Calculated properties

Within r2SCAN, NiRh3Al4 in #123 is found to have an imaginary part of the dielectric constant due to interband transitions at 0.5 eV of 28, an imaginary part of the dielectric constant due to interband transitions at 0.75 eV of 44, an imaginary part of the dielectric constant due to interband transitions at 1 eV of 29, an imaginary part of the dielectric constant due to interband transitions at 1.25 eV of 22, an imaginary part of the dielectric constant due to interband transitions at 1.5 eV of 18 and an imaginary part of the dielectric constant due to interband transitions at 2 eV of 13.
Ca2Pd3Ag in R-3m was studied in r2SCAN, where its cell parameter a equals 5.528 Å, its unit-cell parameter c equals 13.22 Å, its ρ equals 7.223 g cm⁻³ and its mean NN distance equals 2.878 Å.
Within r2SCAN+DMFT at 600 K with a fixed double counting, paramagnetic, Mn3GaC in #221 is found to have an energy gap from paramagnetic DMFT of 0.0 eV and a largest equal-time local moment ⟨m_z²⟩^(1/2) from dynamical mean-field theory (DMFT) of 2.78 μ_B.
Rb2Zr3OF12 in #166 was studied in r2SCAN, where its electron effective mass for density of states calculations equals 27 m0, its effective conduction band density of states (300 K) equals 3.6e+21 cm⁻³, its energy distance from the lowest conduction band to the next equals 0.00 eV, its hole effective mass equals 34 m0, its hole density-of-states effective mass equals 18 m0 and its effective density of states for holes at room temperature equals 1.9e+21 cm⁻³.
Within r2SCAN, SmMn6Ge6 in #191 is found to have a Vzz at the Mn nucleus of -3.93 ×10²¹ V/m², an EFG asymmetry (Mn) of 0.72, an absolute value of the nuclear quadrupole coupling constant of manganese of 31.4 MHz and a maximum manganese nuclear quadrupole resonance (NQR) frequency of 8.69 MHz.
Within r2SCAN, La4Si2O7Se3 in #141 is found to have an energy separation between the two highest valence bands of 0.11 eV.
Within r2SCAN+rVV10, Rb2P2S6 in Immm is found to have a phonon cutoff frequency of 693 cm^-1, a frequency of the highest longitudinal optical (LO) mode at the Γ point of 693 cm^-1, a mean vibrational frequency of 233 cm^-1, a Debye temperature from the first moment of the phonon density of states of 447 K, a largest phonon DOS gap of 103 cm^-1 and an energy of zero-point lattice vibrations of 43.3 meV per atom.
YSiTe3 in #162 (calculated at 300 K) was studied in r2SCAN+rVV10, where its third- to second-order force ratio F3/F2 in percent at classical thermal displacements equals 19, its percent 4-phonon contribution to τ⁻¹ of heat-carrying phonons equals 8 and its 100 × κC/(κP + κC) equals 2.
Within r2SCAN, Mg4Pd2Ag3 in #164 is found to have a λ at the reflectance dip of 450 nm and a minimum reflectance of the dip of 43 %.
ordered La2Mg0.5Zn2.5 in #123 was studied in r2SCAN, where its ρλ figure of merit along the worst transport axis equals 29.1 ×10⁻¹⁶ Ω m² and its transport spin polarization equals -4 %.
Within r2SCAN+rVV10, CH2HgN5 in #14 is found to have a ratio of bulk modulus to shear modulus of 3.12, a longitudinal sound velocity vL of 3.08 km s⁻¹, a transverse elastic wave velocity vt of 1.46 km s⁻¹, a Debye-averaged speed of sound of 1.64 km s⁻¹, a θ_Debye of 215 K and a minimum lattice contribution to the thermal conductivity of 0.64 W m⁻¹ K⁻¹.
Within r2SCAN, RuOsTe4 in #10 is found to have an energy separation between the two highest valence bands of 0.56 eV.
ZnScInS3 in #63 was studied in r2SCAN, where its ratio of bulk modulus to shear modulus equals 2.32, its longitudinal sound velocity vL equals 3.77 km s⁻¹, its transverse elastic wave velocity vt equals 1.97 km s⁻¹, its Debye-averaged speed of sound equals 2.21 km s⁻¹, its θ_Debye equals 233 K and its minimum lattice contribution to the thermal conductivity equals 0.54 W m⁻¹ K⁻¹.
Within r2SCAN, Ba3Ti2S6 in #139 ((001) biaxial strain, ε∥ = +1%, ε⊥ = 0) (remark: doubtful: the k-mesh, or the interpolation on it, may be too coarse) is found to have a lowest q = 0 optical phonon frequency ν_opt (minus sign if imaginary) of -119.3 cm^-1.
Within r2SCAN+rVV10, C12H8AgF6N6P in P-1 is found to have an average net Bader charge per Ag atom of 0.73 e, an average net Bader charge per C atom of 0.36 e, an average net Bader charge per P atom of 4.00 e, an average net Bader charge per N atom of -0.84 e, an average net Bader charge per H atom of 0.11 e and an average net Bader charge per F atom of -0.83 e.
TiAuZn2 in F-43m was studied in LDA, where its calculated band gap equals 0.00 eV.
Within r2SCAN with HSE06 band edges, Cl on O's site in ZrP2O7 in Pnnm (site 8h at 0.2 0.93 0.27, in the growth that favours it most) (remark: The perfect crystal gains by a distortion that a defect or a carrier set off in another calculation, so it is probably unstable at 0 K, and these numbers are for the undistorted form) is found to have a ΔEf(q = +1) with the Fermi energy at the VBM of -2.52 eV, a ΔEf(q = 0) with the Fermi energy at the VBM of 2.19 eV and a ΔEf(q = -1) with the Fermi energy at the VBM of 5.52 eV.
Y2Ni2Pd in #71 was studied in r2SCAN, where its bulk elastic modulus equals 104 GPa.
Within r2SCAN+U+rVV10, Rb3MnBr7 in P4/mbm is found to have a Mn–Br nearest-neighbor distance of 2.47 Å and a Rb–Br nearest-neighbor distance of 3.46 Å.
Cs2RaBr4 in #122 was studied in r2SCAN+rVV10, where its cesium 5p occupation number per atom equals 6.0, its VBM-referenced center of mass of the occupied Cs 5p partial DOS equals -6.40 eV, its bromine 4p occupation number per atom equals 5.8 and its VBM-referenced center of mass of the occupied Br 4p partial DOS equals -0.82 eV.
Within an index that was given by hand, YMnSi in #129 (gap: HSE06, wavelength: 365, period: 100, width: 30, height: 150) (remark: with an index that was given by hand) is found to have a wire-grid polarisation extinction ratio for 365 nm light of 25.0 dB, a WGP transmittance at 365 nm of 66 %, a real part of the film's complex refractive index at 365 nm of 1.98 and an Im(ñ) of the film at 365 nm of 2.63.
Within HSE06, K4CdCl6 in #167 (+3% biaxial strain parallel to (0001)) is found to have a cell parameter a of 12.61 Å, a unit-cell parameter c of 14.80 Å, a ρ of 2.354 g cm⁻³, a mean NN distance of 2.872 Å, a shortest Cd–X distance (X in the first shell) of 2.667 Å and a maximum distance from Cd to its first-shell neighbors of 2.667 Å. Experiment gives unstrained K4CdCl6 (R-3c) a = 11.87, c = 14.95 Å (diffraction) and a density of 2.655 g/cm³ (single crystal, 293 K, flotation).
Cs2MnVBr6 in #225 was studied in r2SCAN+U+rVV10, where its electron band mass equals 0.69 m0.
Within r2SCAN, Pd2AgZn in #123 is found to have a Pd–Zn nearest-neighbor distance of 2.59 Å and a Pd–Ag nearest-neighbor distance of 2.83 Å.
Ta2Nb4Si5 in #72 was studied in r2SCAN, where its unscreened plasma frequency equals 2.53 eV, its Fermi-surface rms average of vF equals 3.00 ×10⁵ m/s, its ρλ equals 24.9 ×10⁻¹⁶ Ω m², its lowest plasma frequency ωp equals 1.95 eV, its largest intraband plasma frequency equals 3.02 eV and its figure of merit ρλ along the optimal transport axis equals 19.1 ×10⁻¹⁶ Ω m².
BaSrNF in #160 was studied in PET-MAD-S 1.6 (machine-learned potential), where its Voigt–Reuss–Hill shear modulus equals 19.61 GPa, its Young's modulus (Voigt–Reuss–Hill average) equals 52.16 GPa, its elastic constant C11 equals 99.49 GPa, its elastic constant C12 equals 40.69 GPa, its elastic constant C13 equals 20.82 GPa and its elastic constant C33 equals 97.73 GPa.
Within Boltzmann equation in r2SCAN, RbCuHfSe3 in #63 (temperature: 300) is found to have an average κL at room temperature (BTE, r2SCAN) of 1.54 W m⁻¹ K⁻¹, a smallest principal value of the lattice thermal conductivity tensor at room temperature from the Boltzmann transport equation with r²SCAN of 0.53 W m⁻¹ K⁻¹, an anisotropy factor κ_lat(max)/κ_lat(min) at room temperature from the BTE with the r2SCAN meta-GGA of 4.27, a r2SCAN BTE mode-averaged phonon linewidth normalized by frequency at room temperature of 3.90 % and a Wigner coherence term as a fraction of the total lattice thermal conductivity at room temperature (r2SCAN, Boltzmann transport) of 10.56 %.
The (001) surface of MnPdSb4 in P2/m (ending in Sb over Pd) was studied in r2SCAN, where its electron work function equals 4.64 eV.
Within r2SCAN, PtAg4 in #12 is found to have a Pt 5d partial density of states at the Fermi level per eV per Pt atom of 0.39 and an Ag 4d partial density of states at the Fermi level per eV per Ag atom of 0.050.
Within r2SCAN+rVV10, ScSnTe in #129 is found to have a Vzz at the Sc nucleus of -0.51 ×10²¹ V/m², an EFG asymmetry (Sc) of 0.00, an absolute value of the nuclear quadrupole coupling constant of scandium of 2.73 MHz, a maximum scandium nuclear quadrupole resonance (NQR) frequency of 0.584 MHz, a Vzz at the Sn nucleus of -16.0 ×10²¹ V/m² and an EFG asymmetry (Sn) of 0.00.
A Si vacancy defect in CaAl2SiO6 in #9 was studied in HSE06 (remark: further charges may be stable), where its E(4-/3-) - E_VBM equals 3.87 eV and its E_CBM - E(4-/3-) equals 2.77 eV.
Mn2Zn6Ge in C2/m was studied in r2SCAN, where its heat of formation equals -0.04 eV per atom.